With r2SCAN, we obtain for nickel digermanide (NiGe₂) (space group Cmce) a rms displacement at 298 K (Ni, a) of 0.079 Å, a rms displacement at 298 K (Ni, b) of 0.089 Å, a rms displacement at 298 K (Ni, c) of 0.088 Å, a rms displacement at 298 K (Ge, a) of 0.086 Å, a rms displacement at 298 K (Ge, b) of 0.081 Å and a rms displacement at 298 K (Ge, c) of 0.081 Å. With r²SCAN+rVV10, we obtain for a-B–P–Al–O (21.6 at.% B, 8.4 at.% P, 6.6 at.% Al and 63.4 at.% O) (remark: a learned potential made the glass) a mean Born charge (Al) of 2.84 e, a mean Born charge (B) of 2.26 e, a mean Born charge (O) of -1.54 e and a mean Born charge (P) of 3.53 e. In experiments on Tl2Hg3Te4 (C2/c), the optical gap is 0.9 eV (at an unstated temperature). Calculations on Tl₂Hg₃Te₄ (space group C2/c) with RPBE (remark: it relaxed far from the starting structure) yield a computed least direct gap of 1.59 eV. With r2SCAN, we obtain for CaLa₃Zn₃ (space group Cmmm) a reflectance (450 nm) of 61 %, a reflectance (550 nm) of 65 %, a reflectance (633 nm) of 65 % and a reflectance (650 nm) of 65 %. Calculations on Ti4V3Fe5 (space group Amm2) with r2SCAN yield a nearest neighbours (V–Fe) of 2.33 Å, a nearest neighbours (Fe–Fe) of 2.36 Å, a nearest neighbours (Ti–Fe) of 2.80 Å and a nearest neighbours (Ti–V) of 2.80 Å. With r2SCAN, we obtain for Y₂Ir₃Cu (space group R3̄m) a bulk modulus of 182 GPa. Calculations on the point defect Pd_Nb (site 2 of 2) in niobium diselenide (NbSe₂) (space group P6₃/mmc) (1-in-16 replacement) with rev-vdW-DF2 (remark: doubtful: the cells may differ in a second way, such as a distortion that only some of them made, so their differences needn't come from the stated change) yield a density of states within about 0.4 eV of the Fermi level of 0.519 states/eV per atom. With r²SCAN+U, we obtain for Li₂CoGeO₄ (space group Pc) a net moment of 0.00 μB/atom. With r²SCAN+rVV10, we obtain for Ca₅LaTe₆ (space group C2/m) a nearest neighbours (Ca–Te) of 3.14 Å and a nearest neighbours (La–Te) of 3.22 Å. With r²SCAN+rVV10, we obtain for Sc substituting for Ti in Ti3Sn (space group Pm-3m) (1 in 24) a substitution energy of 0.01 eV. Calculations on CrMnAs₂ (space group Pmma) with r²SCAN+SOC yield a spin magnetisation of 1.15 T. Calculations on SrLa₁₄Mg (space group P4/mmm) with r2SCAN yield a resistivity times mean free path along worst axis of 26.4 ×10⁻¹⁶ Ω m² and a spin polarisation of current of -1 %. Calculations on BaYAgSe₃ (space group P2₁/m) with r²SCAN+rVV10 yield a bulk over shear modulus of 1.83, a longitudinal sound speed of 3.76 km/s, a transverse sound speed of 2.11 km/s, a mean sound speed of 2.35 km/s, a Debye temperature of 232 K and a minimum lattice thermal conductivity of 0.49 W/(m K). With r2SCAN, we obtain for YZn₄Ge₂ (space group P4₂/mnm) a volume of 17.4 Å³/atom. With r²SCAN+rVV10 shifted to the HSE06 gap, we obtain for Rb₃Ac₂US₆ (space group C2/m) a refractive index at long wavelengths of 2.18, an electronic permittivity of 4.75, a refractive index at 589 nm of 1.96, a birefringence at long wavelengths of 0.181, a birefringence at 589 nm of 0.113 and an onset of direct absorption at 1 per μm of 1.29 eV. With r2SCAN, we obtain for SrSn₂ (space group Fd3̄m) a states at the Fermi level of 0.30 per eV per atom. With r²SCAN with HSE06 band edges, we obtain for the point defect N_Si in Ru₂HfSi (space group Fm3̄m) (growth conditions most conducive to defect formation) (remark: further charges may be stable) a formation energy with Fermi level at valence band top (charge 0) of 5.55 eV, a formation energy with Fermi level at valence band top (charge -1) of 5.55 eV and a formation energy with Fermi level at valence band top (charge -3) of 5.76 eV. Calculations on CuPt-ordered Ga₂AsP with r2SCAN yield a bulk modulus of 80 GPa. Calculations on Sr₂IrPtSn₄ (space group Amm2) with r2SCAN yield a reflectance (450 nm) of 43 %, a reflectance (550 nm) of 45 %, a reflectance (633 nm) of 44 % and a reflectance (650 nm) of 44 %. With r2SCAN, we obtain for the (211) surface of YFeC₂ (space group Amm2) a surface energy of 1.80 J/m2. With r²SCAN+rVV10, we obtain for Cu₂PF (space group P6/mmm) a net moment of 0.00 μB/atom. Calculations on Ca2ZrIr3 (space group P63/mmc) with r2SCAN yield a field gradient Vzz (Ca) of 1.71 ×10²¹ V/m², a field gradient's asymmetry (Ca) of 0.00, a quadrupole coupling size (Ca) of 1.69 MHz, a highest NQR line (Ca) of 0.362 MHz, a field gradient Vzz (Zr) of -15.0 ×10²¹ V/m² and a field gradient's asymmetry (Zr) of 0.00. Calculations on Y₂Ag₅Al₅ (space group Pmmm) with r2SCAN yield an electrons per atom (filled shells, Y 4d) of 2.1, a band centre from the Fermi level (filled shells, Y 4d) of -2.22 eV, an electrons per atom (filled shells, Ag 4d) of 9.7, a band centre from the Fermi level (filled shells, Ag 4d) of -5.83 eV, an electrons per atom (filled shells, Al 3p) of 2.6 and a band centre from the Fermi level (filled shells, Al 3p) of -3.40 eV. Calculations on Sr₂AuAl₆Si₄ (space group R3̄m) with r2SCAN yield an energy of formation of -0.39 eV/atom.